Computed values

1. TiTaS4 in P2/m: r2SCAN planar-surface αs 63 %, plasmonic figure of merit −ε′/ε″ at 633 nm 0.00, reflectance R at λ = 633 nm 39 %, daylight transmittance at a film thickness of 10 nm 49 %, absolute reflectance anisotropy between polarizations at 633 nm 19 points, intermediate-to-maximum principal plasma frequency ratio 0.91
2. Eu9O6N2Cl2 in R-3m, No. 166: PBE ΔEf -2.35 eV atom⁻¹
3. HoO(IO3) in Pca21: HSE06 (remark: 4f levels left out) theoretical band gap Eg 3.94 eV
4. Ruddlesden-Popper K3Ni2F7: r2SCAN net magnetic moment μ 0.00 μB per atom
5. OsAsP in Pmn21, No. 31: HSE06 theoretical min. direct gap 1.74 eV
6. Pb3V2O8 in R-3m: r2SCAN+rVV10 cell volume per atom 14.3 Å³ per atom [measured: volume = 16.27 Å³/atom (diffraction)]
7. Rb2MgSe2 in Ibam, No. 72: HSE06 theoretical band gap Eg 3.24 eV
8. Sr2TiSnO6 in P4/mmm, No. 123: optB88-vdW theoretical band gap Eg 1.85 eV
9. Nb2Te4O13 in P21/c, No. 14: r2SCAN+D4 crystallographic density Dx 5.12 g cm⁻³
10. ScNbCS in R3m, No. 160: r2SCAN ΔEf -1.25 eV atom⁻¹
11. AlB2-type ThAl2: r2SCAN crystallographic density Dx 6.75 g cm⁻³, atomisation energy per atom 4.88 eV atom⁻¹, DOS(EF) 0.15 per eV per atom [measured: density = 6.84 g/cm³ (AlB2 type, powder, experimental density)]
12. Cs7Cu2Bi3 in R-3m: r2SCAN net magnetic moment μ 0.00 μB per atom
13. Li3TaO4 in C2/m, No. 12: r2SCAN crystallographic density Dx 6.00 g cm⁻³, decomposition energy (negative if stable) -29 meV per atom, atomisation energy per atom 5.72 eV atom⁻¹
14. Hf3Nb2Ga3B in P63/mcm, No. 193: r2SCAN ΔEf -0.61 eV atom⁻¹
15. Cs2Pb2Te3 in R32, No. 155: r2SCAN cell volume per atom 56.8 Å³ per atom
16. rutile PdO2: r2SCAN crystallographic density Dx 7.16 g cm⁻³, decomposition energy (negative if stable) 46 meV per atom, DOS(EF) 0.67 per eV per atom [measured: density = 7.44 g/cm³ (rutile, powder, pycnometric)]
17. Bi2O3 in C2, No. 5: r2SCAN+D4 crystallographic density Dx 9.20 g cm⁻³ [measured: Bi2O3 (phase not stated): density = 9.044 g/cm³ (from fused basic nitrate)]
18. ZB GaAs, (001) biaxial strain, ε = +1.5%: HSE06 theoretical band gap Eg 1.15 eV [measured: unstrained GaAs (zincblende, F-43m): band gap = 1.43 eV]
19. B3 BeSe, -2.4% strain applied along the [110] axis: PBEsol theoretical band gap Eg 2.22 eV [measured: unstrained BeSe (F-43m): band gap = 4.2 eV]
20. InSnF3 in P4/nmm, No. 129: r2SCAN crystallographic density Dx 4.92 g cm⁻³, atomisation energy per atom 3.78 eV atom⁻¹
21. rutile GeO2 in P42/mnm, No. 136, under biaxial strain of +4.5% in the (100) plane, other dimensions fixed: PET-OMAD-S (machine-learned potential) energy difference ΔE with respect to the unstrained lattice 61.12 meV per atom, mean in-plane stress (negative in compression) 20.85 GPa
22. LiGaO2 in P4/mmm, No. 123, -1.6% strain applied along the [001] axis: LAK (remark: doubtful) hole effective mass (harmonic mean over directions) 1.281 m0
23. Hg3SiS2F6 in P-3m1, No. 164: r2SCAN+rVV10 with independent particles and HSE06's gap high-frequency dielectric constant ε∞ in the independent-particle approximation 3.82, Abbe number 25.3, polarization-dependent absorption edge shift 0.09 eV, theoretical maximum solar cell efficiency for a film 500 nm thick 0.0 %, optical absorption coefficient α at 589 nm 0.00 per μm
24. ScAlCO in P3m1, No. 156: r2SCAN+rVV10 crystallographic density Dx 3.59 g cm⁻³, atomisation energy per atom 6.58 eV atom⁻¹
25. TlBiTe2 in R-3m, No. 166: HSE06 theoretical direct band gap 0.295 eV
26. LiBiV4O12 in P-1, No. 2, under 7.5 GPa: PBE0 theoretical band gap Eg 3.09 eV
27. Zr6C2PN in R3: rSCAN density of electronic states g(E) within roughly 0.4 eV on either side of the Fermi level 0.588 states/eV per atom
28. KNa2B3O6 in C2/c, No. 15: r2SCAN high-frequency dielectric constant ε∞ 2.36, min. optical phonon freq. 72 1/cm, highest zone-centre vibrational frequency including the LO shift 1564 1/cm, dielectric factor 1/ε∞ − 1/ε0 in the Fröhlich coupling 0.296
29. TiNiGe half-Heusler: LDA elastic stiffness c44 105.3 GPa, ν (Hill average) 0.267, polycrystalline longitudinal sound velocity 6.574 km/s, transverse sound velocity vt of the polycrystalline aggregate 3.704 km/s, θD from the mean sound velocity 507.2 K
30. KAgBi2S4 in Cmc21, No. 36: PBEsol, harmonic PBEsol highest phonon frequency ω_max 299 1/cm, PBEsol minimum phonon frequency ω_min (negative if imaginary, otherwise set to 0) 0 1/cm, minimum PBEsol ω_opt at Γ (< 0 if imaginary) 22 1/cm, Ag-projected mean phonon frequency from PBEsol 77 1/cm, Ag RMS thermal displacement per Cartesian direction at 298 K from PBEsol 0.160 angstrom, Ag RMS thermal displacement per Cartesian direction at 0 K from PBEsol 0.0527 angstrom
31. NaGaTi2O2 in P-6m2, No. 187: r2SCAN crystallographic density Dx 4.89 g cm⁻³, atomisation energy per atom 5.09 eV atom⁻¹, DOS(EF) 0.41 per eV per atom
32. SiSn in P-6m2, No. 187, (0001) biaxial strain, ε = -1.6%: GFN1-xTB (tight binding) cell volume per atom 26.8 Å³ per atom